DFT results

compound; space group; system; experimental value; theory; remark; result
MoPt2-type Pt2W; -; (011) surface, terminated by Pt over W; -; r²SCAN; -; workfunction 5.40 eV
Fe; Fm-3m; (111) surface, 9.8 Å film; Fe (Im-3m): work function = 4.81 eV ((111) face); GGA-PBEsol; doubtful; workfunction 5.34 eV
orthorhombic La3Mg4Ge4 (lanthanum magnesium germanide); Immm; -; -; r²SCAN; -; net magnetization 0.00 μ_B/atom
rhombohedral BaNiC2O6; R-3; -; -; r2SCAN+U; -; "Ni quadrupolar coupling constant C_Q (absolute value) 1.66 MHz; highest ν_NQR(Ni) 0.834 MHz; main component V_zz of the EFG tensor at C 2.98 ×10²¹ V/m²; asymmetry parameter η of the C EFG tensor 0.00; main component V_zz of the EFG tensor at O -12.8 ×10²¹ V/m²; asymmetry parameter η of the O EFG tensor 0.96"
monoclinic intermetallic Au4AgIn; C2/m; under uniaxial strain of +1.6% in the [001] direction; -; GGA-PBEsol; without LO-TO splitting; highest-frequency Γ mode without LO–TO splitting 157 cm⁻¹
tetragonal intermetallic W2Rh9Cu; P4/mmm; -; -; r²SCAN; -; "W–Rh nearest-neighbor distance 2.61 Å; shortest Rh–Rh bond length 2.68 Å; Rh–Cu nearest-neighbor distance 2.70 Å"
monoclinic Cs3Nb2Se11 (cesium niobium selenide); P2_1/c; -; -; r2SCAN+rVV10; -; "per-atom electron population of the occupied Cs(5p) states 6.0; cesium 5p band centre (filled states only, valence band top at zero) -8.24 eV; per-atom electron population of the occupied Nb(4d) states 4.0; per-atom electron population of the occupied Se(4p) states 4.4; selenium 4p band centre (filled states only, valence band top at zero) -2.64 eV"
Mg11Cu4In9; Cmmm; -; -; r²SCAN; -; resistivity × MFP, worst axis 17.4 ×10⁻¹⁶ Ω m²
triclinic CuRbHF6; P1; -; -; r²SCAN; -; "m_e* (DOS) 20 mₑ; effective density of states in the conduction band at 300 K 2.3e+21 cm⁻³; energy offset of the next same-spin conduction band 0.31 eV; hole mass 35 mₑ; density-of-states mass m_d* for holes 22 mₑ; effective density of states in the valence band at 300 K 2.5e+21 cm⁻³"
monoclinic InGaSe3 (indium gallium selenide); C2/m; -; -; r2SCAN+rVV10; -; "energy above the hull (EAH) 81 meV/atom; energy of cohesion 3.37 eV atom⁻¹; density 5.30 g/cc"
TaP(103) (I4_1md) covered by Sb(0001) (R-3m); -; -; -; r2SCAN+rVV10; -; "ideal work of separation (W_sep) 0.84 J m⁻²; minimum atom–atom distance between film and substrate 2.67 Å; work function of Sb minus that of TaP -0.77 eV"
tetragonal Sr2MgZn4Ge3 (strontium magnesium zinc germanide); P-4m2; -; -; r²SCAN; -; "PDOS(E_F) of strontium 4d orbitals per eV per atom of Sr 0.29; PDOS(E_F) of zinc 3d orbitals per eV per atom of Zn 0.009; PDOS(E_F) of germanium 4s orbitals per eV per atom of Ge 0.017; PDOS(E_F) of germanium 4p orbitals per eV per atom of Ge 0.27"
orthorhombic SnGa2GeS6; Fdd2; -; -; HSEsol; -; calculated electronic band gap 2.05 eV
LaY3Au2; Pmc21; -; -; r²SCAN; -; "stiffness coefficient c11 97.0 GPa; stiffness coefficient c12 48.3 GPa; stiffness coefficient c13 40.0 GPa; stiffness coefficient c22 97.2 GPa; stiffness coefficient c23 53.5 GPa; stiffness coefficient c33 75.7 GPa"
rhombohedral RbBrF6; R-3m; -; -; HSE06; -; calculated smallest direct gap 5.400 eV
monoclinic Na2BiCO7P; P2_1/m; -; -; r²SCAN; -; ΔE_f -1.99 eV atom⁻¹
tetragonal intermetallic Sc2AuAl2; P4/mbm; -; -; r²SCAN; -; "interband contribution to ε_2 at 3 eV 9.9; interband contribution to ε_2 at 5 eV 11"
monoclinic ordered Ca3As1.5P0.5; P2_1/c; (10-1) surface, terminated by 2 Ca over Ca, from the bulk band edges; -; r2SCAN+rVV10; -; CBM depth below vacuum 2.01 eV
monoclinic Hf5Te (hafnium telluride); C2/m; (101) surface; -; r²SCAN; -; E_surf 1.39 J m⁻²
monoclinic intermetallic TaPd4In; C2/m; -; -; r²SCAN; -; "wavelength at the reflectance minimum 460 nm; dip reflectivity R_dip 50 %"
hexagonal ZnNb4C2P; P-6m2; -; -; MACE-MPA-0 (machine-learned potential); -; lowest optical phonon frequency at Γ (imaginary shown as negative) 84.18 cm⁻¹
C5H10N10O2; P-1; -; -; AK13; -; calculated smallest direct gap 3.968 eV
trigonal La2PBr2; P-3m1; -; -; r2SCAN+rVV10; -; "main component V_zz of the EFG tensor at La 0.18 ×10²¹ V/m²; asymmetry parameter η of the La EFG tensor 0.00; La quadrupolar coupling constant C_Q (absolute value) 0.911 MHz; highest ν_NQR(La) 0.195 MHz; main component V_zz of the EFG tensor at P 0.38 ×10²¹ V/m²; asymmetry parameter η of the P EFG tensor 0.00"
cubic intermetallic Y3Tl; Pm-3m; (111)-plane biaxial strain: +0.75%; -; TPSS; -; atomic volume 28.6 Å3/atom
zinc-blende Ge0.5Si0.5; -; B at the Si position, growth conditions giving the lowest defect formation energy; -; r2SCAN with HSE06 band edges; -; "charge-state 0 formation energy (E_F at the VB maximum) 1.32 eV; charge-state -1 formation energy (E_F at the VB maximum) 1.36 eV"
SrTiO3(110) (Pm-3m) covered by LaCuO3(10-14) (R-3c); -; -; -; r2SCAN+rVV10; this method failed a lab check: work of separation; ideal work of separation (W_sep) 2.84 J m⁻²
Th(HSO4)2(SO4); P-1; -; -; r²SCAN; -; "main component V_zz of the EFG tensor at Th -11.8 ×10²¹ V/m²; asymmetry parameter η of the Th EFG tensor 0.62; Th quadrupolar coupling constant C_Q (absolute value) 885 MHz; highest ν_NQR(Th) 249 MHz"
rhombohedral GaBPAs; R3m; -; -; HSE06; -; ΔE_f -0.19 eV atom⁻¹
hexagonal Sr2Pd6Sb3 (strontium palladium antimonide); P-62m; -; -; r²SCAN; -; calculated electronic band gap 0.00 eV
rhombohedral intermetallic CaSc2Ni9; R-3m; -; -; r²SCAN; -; "plasma frequency 3.04 eV; √⟨v_F²⟩ 2.58 ×10⁵ m/s; ρ_0λ product 15.1 ×10⁻¹⁶ Ω m²; minimum plasma energy ħω_p 2.33 eV; ω_p,max 3.34 eV; resistivity–mean free path product along the best axis 13.2 ×10⁻¹⁶ Ω m²"
triclinic GaSe2 (gallium selenide); P-1; -; -; r2SCAN with spin–orbit coupling; The undoped crystal's own electrons and holes change the coefficient by 10 μV/K or more up to 10¹⁸ per cm³ at 600 K and up to 10¹⁹ at 900 K, and the second set's often at heavier doping and lower temperature too. Those values, of which some even have their sign reversed, hang on the gap, and on giving electrons and holes the same relaxation time. r2SCAN usually makes a gap too narrow. HSE06 gives these bands a gap of 1.34 eV; "intrinsic Seebeck coefficient at 600 K -491 μV/K; intrinsic Seebeck coefficient at 900 K -360 μV/K"
Zr2Pt2Zn15; R-3m; -; -; r²SCAN; -; "PDOS(E_F) of zirconium 4d orbitals per eV per atom of Zr 1.08; PDOS(E_F) of platinum 5d orbitals per eV per atom of Pt 0.23; PDOS(E_F) of zinc 3d orbitals per eV per atom of Zn 0.008"